Simulation summary

HfInPt₂ [P4/mmm, No. 123] / PET-MAD-S 1.6 (machine-learned potential) (remark: doubtful: it relaxed to a cell whose proportions differ from the given one's by over 8%; without LO-TO splitting) / highest phonon wavenumber at q = 0 (without LO–TO splitting) 187 cm^-1
InNbNi₂ [P4/mmm, No. 123] / SevenNet-0 (machine-learned potential) (remark: without LO-TO splitting) / highest phonon wavenumber at q = 0 (without LO–TO splitting) 250 cm^-1
LaCoP [I41md], +1.6% biaxial strain in the (001) plane, other dimensions held / DFT-r2SCAN (remark: without LO-TO splitting) / highest phonon wavenumber at q = 0 (without LO–TO splitting) 296 cm^-1
AsRhSb [P2₁/c, No. 14] / DFT-r2SCAN (remark: without LO-TO splitting) / highest phonon wavenumber at q = 0 (without LO–TO splitting) 273 cm^-1
As₂BaGa₂O₇ [R32, No. 155] / DFT-r2SCAN (remark: without LO-TO splitting) / highest phonon wavenumber at q = 0 (without LO–TO splitting) 962 cm^-1
CaO, uniaxial [110] strain of -1.5% / DFT-r2SCAN (remark: without LO-TO splitting) / highest phonon wavenumber at q = 0 (without LO–TO splitting) 306 cm^-1 [lab value: unstrained CaO (Fm-3m): highest zone-centre phonon 295 cm⁻¹ (infrared dielectric response)]
Cl₆GaY [Fm-3m, No. 225] / DFT-PBEsol (remark: without LO-TO splitting) / highest phonon wavenumber at q = 0 (without LO–TO splitting) 355 cm^-1
MgNZr₂ [R3m, No. 160] / PET-OMat-S (machine-learned potential) (remark: without LO-TO splitting) / highest phonon wavenumber at q = 0 (without LO–TO splitting) 505 cm^-1
PtSnY [P-62m, No. 189] / DFT-r2SCAN (remark: without LO-TO splitting) / highest phonon wavenumber at q = 0 (without LO–TO splitting) 189 cm^-1
HfP2S6 [R3] / r2SCAN+rVV10 (remark: without LO-TO splitting) / highest phonon wavenumber at q = 0 (without LO–TO splitting) 580 cm^-1
AlLuO₃ [P-6m2, No. 187] / DFT-PBEsol (remark: without LO-TO splitting) / highest phonon wavenumber at q = 0 (without LO–TO splitting) 751 cm^-1
YScAl2N4 [P4mm] / r2SCAN+D3(BJ)-ATM (remark: without LO-TO splitting) / highest phonon wavenumber at q = 0 (without LO–TO splitting) 836 cm^-1